Calculated properties

TlKB2Br8 [R-3, #148]
functional: r2SCAN+rVV10
Br 4p orbital occupancy per atom: 5.2
occupied Br 4p band center relative to the valence band maximum: -1.61 eV

ordered Hf0.5Zr0.5Pd [P4/mmm, #123]
functional: r2SCAN
Vzz at the Hf nucleus: -0.06 ×10²¹ V/m²
ηQ(Hf): 0.00
Hf quadrupolar coupling magnitude: 5.06 MHz
highest ν_NQR(Hf): 1.08 MHz
Vzz at the Zr nucleus: 0.15 ×10²¹ V/m²
ηQ(Zr): 0.00

VBa4N4 [P-1, #2]
functional: r2SCAN
cell volume per atom: 22.8 A^3/atom

AlBiTeO6 [P312, #149]
functional: r2SCAN
remark: signs depend on the cell's orientation
d22 coefficient for second-harmonic generation: -3.34 pm/V

Cs3SbSe4 [Pnma, #62]
functional: r2SCAN+rVV10 shifted to the HSE06 gap
refractive index n along [100] at λ = 589 nm: 2.31
refractive index along the b axis at 589 nm: 2.29
c-axis refractive index at 589 nm: 2.21

CeEuTe6 [Amm2]
functional: r2SCAN+rVV10
size of the spin moment per cerium atom with spin-orbit interaction included: 0.85 Bohr magnetons
size of the spin moment per europium atom with spin-orbit interaction included: 6.63 Bohr magnetons

Zn6CuRhBa2 [Fm-3m, #225]
functional: r2SCAN
plasma energy: 2.32 eV
square root of the mean-square Fermi velocity: 3.83 ×10⁵ m/s
bulk resistivity × electron mean free path: 40.4 ×10⁻¹⁶ Ω m²

PbRb2O3 [Cmc21, #36]
functional: r2SCAN
powder d_eff: 3.43 pm/V
largest second-harmonic generation d coefficient for all-parallel polarisations: 5.01 pm/V
Miller's delta: 0.234 pm/V

Ru3Nb2Sc [P4/mmm, #123]
functional: r2SCAN
shortest Nb–Ru bond length: 2.70 Å
shortest Sc–Ru bond length: 2.79 Å

HgSe [Pnma, #62], (100) biaxial strain, ε = -2.25%
functional: LDA
frequency of the lowest Γ-point optical mode (negative values denote imaginary frequencies): 17.40 1/cm

SrB2O4 (102) surface [Pbcn, #60], half a layer of O termination above half a layer of B2O2, half a layer of SrO2, half a layer of B2O2, half a layer of O and Sr, from the bulk band edges
functional: HSE06
valence band maximum below the vacuum level: 7.85 eV

Mg3Fe3P4O16 [P1, #1]
functional: HSE06
theoretical lowest direct bandgap: 3.91 eV

NiAl(110) [Pm-3m]/NbRh3(100) [Pm-3m]
functional: r2SCAN+rVV10
work of separation W_sep: 4.26 J m⁻²
shortest distance across the interface: 2.45 Å
ΔΦ (NiAl relative to NbRh3): 0.197 eV

Ag2MgGeS4 [I-42m, #121]
functional: HSE06
theoretical electronic band gap: 2.02 eV

wolframite-type MoNiO4 [P2/c, #13], niobium dopant on a molybdenum site (Nb_Mo), 1 out of 4
functional: HSE06
theoretical maximum gap around the Fermi energy: 1.390 eV
theoretical E_LUMO − E_HOMO: 0.625 eV
cell spin magnetic moment: 7 Bohr magnetons
largest atomic spin magnetic moment: 1.702 Bohr magnetons
experiment: undoped MoNiO4 (P2/c): band gap 1.7 eV (polycrystal, 295 K, optical reflectance edge)

CaMg2Rh [Pnma]
functional: r2SCAN
Ca root mean square displacement (1D RMSD) at 0 K: 0.055 Å
Mg root mean square displacement (1D RMSD) at 0 K: 0.060 Å
Rh root mean square displacement (1D RMSD) at 0 K: 0.043 Å

non-crystalline Si40N40O20, lead dopant on a silicon site (Pb_Si), avg. over sites
functional: HSE06
remark: this method missed its lab check in oxides; a learned potential made the glass; only 2 of 6 sites gave a value
vertical CTL (+1 → 0) vs. VBM: 1.77 eV
+1 → 0 charge transition level below the conduction band bottom, atoms fixed in the relaxed structure of charge state +1: 3.11 eV

Cu2Sr2O5 [Pbam, #55]
functional: r2SCAN
Sr root mean square displacement (1D RMSD) at 0 K: 0.039 Å
Cu root mean square displacement (1D RMSD) at 0 K: 0.037 Å
O root mean square displacement (1D RMSD) at 0 K: 0.061 Å

HfSr7N6 [Pbcn, #60]
functional: r2SCAN
hole effective mass along a: 5.5 m_e
m*h,∥c: 8.9 m_e
hole effective mass along [010]: 12 m_e

ordered Mg0.75Zn0.25O [Pmmm, #47]
functional: HSE06
formation enthalpy: -2.50 eV per atom

SnAl4GeSb4 [R3m, #160], temperature: 300
functional: Boltzmann equation in r2SCAN+rVV10
isotropically averaged lattice contribution to the thermal conductivity at room temperature (vdW-corrected r2SCAN): 34.1 W/(m·K)
lattice thermal conductivity along the least conductive direction at room temperature (BTE, r2SCAN): 25.80 W/(m·K)
r2SCAN Boltzmann-transport lattice thermal conductivity anisotropy (highest/lowest direction) at room temperature: 1.48
mean fractional phonon linewidth at room temperature from r²SCAN Boltzmann transport calculations: 0.29 %
off-diagonal fraction κOD/κL at room temperature (BTE, r2SCAN): 0.35 %

V5Se4 [I4/m, #87], (001) biaxial strain, ε = +2.25%
functional: r2SCAN
lattice constant a: 9.482 Å
unit-cell parameter c: 3.291 Å
mass density: 6.404 g/cc
⟨dNN⟩: 2.522 Å
min. V–1NN distance: 2.503 Å
d_max from V to its first coordination shell: 2.692 Å

NpK2RbO5 [Immm, #71]
functional: r2SCAN
shortest Np–O bond length: 1.95 Å
shortest K–O bond length: 2.67 Å
shortest Rb–O bond length: 3.14 Å

PaCo2K2O6 [P1, #1]
functional: r2SCAN+U
cell volume per atom: 16.6 A^3/atom